First-principles data

Within MS-B86bl, Sn<sub>2</sub>VMo<sub>2</sub>Se<sub>10</sub> [#164] is found to have a calculated bandgap of 0.00 eV.
Ca<sub>3</sub>ZrTi<sub>2</sub>N<sub>6</sub> [#59] was studied in r²SCAN, where its calculated bandgap equals 1.32 eV.
Within HSE, Cs<sub>2</sub>Na<sub>2</sub>NpSe<sub>4</sub> [#12] is found to have a calculated bandgap of 2.01 eV.
ScBN2 [R3m] was studied in HSE, where its calculated bandgap equals 3.69 eV.
SrGaBrCl<sub>2</sub> [#11] was studied in r2SCAN+rVV10, where its calculated bandgap equals 3.63 eV.
Cs<sub>3</sub>Ag(SeO<sub>4</sub>)<sub>2</sub> [#164] was studied in HSE, where its calculated bandgap equals 4.43 eV.
Measurements on In0.75Ga0.25P (P63mc) find a band gap of 1.6 eV (nanostructure, 10 K, photoluminescence assigned to band-to-band emission). In<sub>3</sub>GaP<sub>4</sub> [#38] (+2.25% isotropic strain within the (001) plane) was studied in GLLB-SC, where its calculated bandgap equals 1.06 eV.
CuGaI<sub>4</sub> [#82] (at a pressure of 2 GPa) was studied in HSE, where its calculated bandgap equals 2.73 eV.
Within r²SCAN, Mn<sub>4</sub>Co<sub>4</sub>BiSb<sub>3</sub> [#215] (remark: doubtful) is found to have a calculated bandgap of 0.00 eV.
AgCuAl [#107] was studied in HSE, where its calculated bandgap equals 0.00 eV.
Sn<sub>2</sub>Cd<sub>3</sub>SeTe<sub>4</sub> [#107] was studied in HSE, where its calculated bandgap equals 0.00 eV.
Within TASK, Mg<sub>3</sub>CdSn<sub>2</sub>O<sub>6</sub> [#99] is found to have a calculated bandgap of 0.88 eV.
CaY<sub>2</sub>HfP<sub>4</sub> [#10] was studied in HSE, where its calculated bandgap equals 0.00 eV.
Within HSE, Cs<sub>3</sub>BaPb<sub>2</sub>F<sub>9</sub> [#164] is found to have a calculated bandgap of 5.07 eV.
Within r2SCAN+rVV10, Cs<sub>2</sub>Zr<sub>4</sub>O<sub>9</sub> [#166] is found to have a calculated bandgap of 3.59 eV.
CrCo<sub>4</sub>Al<sub>3</sub> [#123] was studied in GGA-PBEsol, where its calculated bandgap equals 0.00 eV.
ZrTi<sub>2</sub>C<sub>3</sub> [#71] (+3.6% shear, axes [100] and [001]) was studied in r²SCAN, where its calculated bandgap equals 0.00 eV.
Within HSE, Hf<sub>7</sub>TeO<sub>16</sub> [#4] is found to have a calculated bandgap of 4.31 eV.
Within HSE, CdZn4Se4Te [Imm2] is found to have a calculated bandgap of 1.55 eV.
HfSn4S6Se4 [P3m1] (+0.75% biaxial strain in the (0001) plane) was studied in DSH, where its calculated bandgap equals 1.30 eV.
Within HSE, FrEuI<sub>3</sub> [#63] is found to have a calculated bandgap of 3.15 eV.
InSb2O4Cl [P4/mmm] was studied in HSE12, where its calculated bandgap equals 2.18 eV.
Within HSE, FePd<sub>8</sub>Cu<sub>2</sub> [#12] is found to have a calculated bandgap of 0.00 eV.
Within r2SCAN+rVV10, Tl<sub>2</sub>VO<sub>4</sub>(AsO<sub>4</sub>) [#82] is found to have a calculated bandgap of 1.72 eV.
Within HSE, K<sub>3</sub>NaNp<sub>2</sub>O<sub>6</sub> [#15] is found to have a calculated bandgap of 3.37 eV.
PdAg [#227] was studied in vdW-DF3-opt2, where its calculated bandgap equals 0.00 eV.
Zn<sub>4</sub>Be<sub>3</sub>Ge<sub>3</sub>O<sub>12</sub>S [#218] was studied in r²SCAN, where its calculated bandgap equals 3.92 eV.
Within HSE, CsRbTlSb [#44] is found to have a calculated bandgap of 0.31 eV.
Within GW (G0W0 from r2SCAN), Ba2ZnMoO6 [Fm-3m] is found to have a calculated bandgap of 3.83 eV.
The (100) surface of CaPtGeSi2 [I4mm] (8.5 Å film) was studied in MGGAC, where its calculated bandgap equals 0.00 eV.
Au<sub>3</sub>Zn [#139] was studied in r²SCAN, where its calculated bandgap equals 0.00 eV.
SrCaGe<sub>2</sub>N<sub>4</sub> [#82] was studied in HSE, where its calculated bandgap equals 3.88 eV.